Simulation summary

hexagonal BN(0001) with a rhombohedral KLaO2(0001) overlayer
functional: r2SCAN+rVV10 with HSE06 band edges
valence-band offset (KLaO2 minus BN): 3.95 eV
conduction-band offset (KLaO2 minus BN): 3.57 eV

MnN(1 1 0) slab (F-43m), top layer MnN, then MnN
functional: r2SCAN
surface energy γ: 1.41 J/m^2

YSc4Ag5 (P4/mmm)
functional: r2SCAN
reflectance (λ = 450 nm): 37 %
reflectance (λ = 550 nm): 36 %
reflectance (λ = 633 nm): 45 %
reflectance (λ = 650 nm): 48 %

ZrAgAu (Imm2)
functional: r2SCAN
Zr 4d PDOS per atom integrated over occupied states: 3.2
occupied Zr 4d band center relative to the Fermi level: -2.48 eV
Ag 4d PDOS per atom integrated over occupied states: 9.7
occupied Ag 4d band center relative to the Fermi level: -5.55 eV
Au 5d PDOS per atom integrated over occupied states: 9.6
occupied Au 5d band center relative to the Fermi level: -5.28 eV

Nb3MoRu2 (Cmmm), ε_biax = -0.75% in the (001) plane
functional: PET-MAD-S 1.6 (machine-learned potential)
lowest optical-branch frequency at the BZ center (negative for an imaginary mode): 114.8 cm-1

LaPt3Zn2 (P6/mmm)
functional: r2SCAN
maximum ρλ over the transport axes: 21.6 ×10⁻¹⁶ Ω m²

La4IrCu (P21/m)
functional: r2SCAN
Re(ε) at 633 nm: -9.9
dielectric loss factor ε″ at 633 nm wavelength: 15

chalcopyrite AgGaS2, temp. 300 K
functional: r2SCAN
phonon thermal conductivity: 1.1 W m⁻¹ K⁻¹
lattice thermal conductivity κ_pure of isotopically pure material: 1.1 W m⁻¹ K⁻¹
phonon thermal conductivity κ_ph in grains of size 100 nm: 0.81 W m⁻¹ K⁻¹
thermal diffusivity α (lattice only): 0.60 mm²/s
constant-volume heat capacity: 1.75 MJ/(m³ K)
heat-capacity-weighted anharmonic linewidth-to-frequency ratio in percent: 3.5
expt.: thermal conductivity 0.015 W/(cm K) (chalcopyrite)

ordered Si0.5Ge0.5 (P3m1), ε_biax = +3% in the (0001) plane
functional: LAK
calculated lowest direct bandgap: 0.767 eV

SrThBr6 (Pmma), interstitial Br
functional: r2SCAN+rVV10 with HSE06 band edges
donor level (+/0) above E_v: 1.76 eV
donor ionization energy (+/0): 2.05 eV
acceptor ionization energy (0/−): 2.20 eV
acceptor level (0/−) below E_c: 1.61 eV

Rb2CdP2Se6 (P21/c)
functional: r2SCAN + SOC
valence-band spin-splitting energy: 0.00 meV
k-linear spin-splitting coefficient of the valence band: 0.00 eV Å
CB spin splitting: 0.00 meV
k-linear conduction-band spin-splitting coefficient: 0.00 eV Å

Y3GaS6 (Cmc21), at 300 K
functional: r2SCAN
third-order force as a percentage of the second-order force for classical thermal displacements: 18
four-phonon percentage of the total scattering rate of heat-carrying phonons: 4
percentage of κ_lat carried by phonon coherences: 7

LaTiSbO6 (P312), (2-1-12) surface, ending in O over 2 O
functional: r2SCAN
surface energy γ: 1.07 J/m^2

TiNbZnSn (Pmmm)
functional: r2SCAN
maximum ρλ over the transport axes: 14.1 ×10⁻¹⁶ Ω m²

Mg2Cd2HgTe5 (R3m)
functional: HSE06
calculated lowest direct bandgap: 1.286 eV

LaYAlSi (Amm2)
functional: r2SCAN
C44: 44.9 GPa
C55: 33.0 GPa
C66: 63.8 GPa

AgZnAsS3 (Cc), free carriers (electrons)
functional: HSE06 + SOC
S (300 K, doping 1e+18 cm⁻³): -527 uV/K
S (300 K, doping 1e+19 cm⁻³): -338 uV/K
S (300 K, doping 1e+20 cm⁻³): -191 uV/K
S (300 K, doping 1e+21 cm⁻³): -83 uV/K

GaN/a-AlO0.33N0.78 interface
functional: r2SCAN
remark: a learned potential made the glass
gate insulator density ρ_ins: 2.86 g/cm³
electronic dielectric constant of the gate insulator: 3.76

CsBSe3 (P21/c)
functional: r2SCAN+rVV10
avg. Bader vol. (Cs): 38.0 Å^3
avg. Bader vol. (B): 6.5 Å^3
avg. Bader vol. (Se): 32.2 Å^3

Na2CuP (Cmcm), free carriers (electrons)
functional: HSE06 + SOC
S (900 K, doping 1e+18 cm⁻³): -587 uV/K
S (900 K, doping 1e+19 cm⁻³): -392 uV/K
S (900 K, doping 1e+20 cm⁻³): -216 uV/K
S (900 K, doping 1e+21 cm⁻³): -86 uV/K

Li2(UO2)3(P2O7)2 (P-1)
functional: r2SCAN
modulus of rigidity (G): 27.8 GPa
Young's modulus: 70.0 GPa
ν: 0.26
crystal density: 4.72 g/cm³
bulk modulus of elasticity: 46.8 GPa
universal anisotropy index (5G_V/G_R + K_V/K_R − 6): 1.9

SrHI (P4/nmm)
functional: r2SCAN+rVV10
calculated volume deformation potential of the minimum direct band gap: 4.26 eV
bulk modulus of elasticity: 16.5 GPa

trirutile-type Bi2MgO6, Mg vacancy, reservoirs: phases into which the host would decompose
functional: r2SCAN with HSE06 band edges
remark: further charges may be stable
defect formation energy of the +2 charge state for E_F at the valence band edge: 2.23 eV
defect formation energy of the +1 charge state for E_F at the valence band edge: 3.16 eV

Co2Ag(10-10) slab (P-3m1), slab thickness = 6.8 Å
functional: PBEsol
calculated band gap: 0.00 eV

Ti4GeAs7 (Pm)
functional: r2SCAN
average Bader charge of Ti: 1.44 e
average Bader charge of Ge: -0.27 e
average Bader charge of As: -0.78 e

Sr3V2H2O5 (Immm), (001) surface, ending in O over Sr, from the bulk band edges
functional: HSE06
surface electron affinity (EA): 0.52 eV

NaLiPuS3 (P21/m)
functional: r2SCAN
saturation magnetization: 0.36 T

LaPdAuZn (R3m)
functional: r2SCAN
crystal density: 9.838 g/cm³
nearest-neighbor distance averaged over all atoms: 2.777 angstrom
unit-cell edge length a: 4.466 angstrom
cell length c: 14.88 angstrom
mean distance d_avg of the 10 nearest atoms from the Au site: 2.943 angstrom

ordered GaTe0.5Se0.5 (P3m1)
functional: HSE06+D3
calculated band gap: 1.32 eV
expt.: GaTe0.5Se0.5 (alloy, monoclinic, C2/m): band gap 1.8 eV (nanostructure, photoluminescence)

La2CoPd3Ge4 (P4mm)
functional: r2SCAN
Re(ε) at 633 nm: -0.96
dielectric loss factor ε″ at 633 nm wavelength: 11

Nb2O5 (C2/m), under uniaxial strain of +3% in the [001] direction, other dimensions fixed
functional: HSE12s
calculated band gap: 4.25 eV
expt.: unstrained Nb2O5 (amorphous): band gap 3.4 eV

Y2MoO6 (I41/acd), temp. 300 K
functional: r2SCAN
intragrain lattice thermal conductivity along a for a grain size of 100 nm: 2.9 W m⁻¹ K⁻¹
b-axis κ_ph within one 100 nm crystallite: 2.9 W m⁻¹ K⁻¹
c-axis lattice thermal conductivity of a single 100 nm grain: 1.4 W m⁻¹ K⁻¹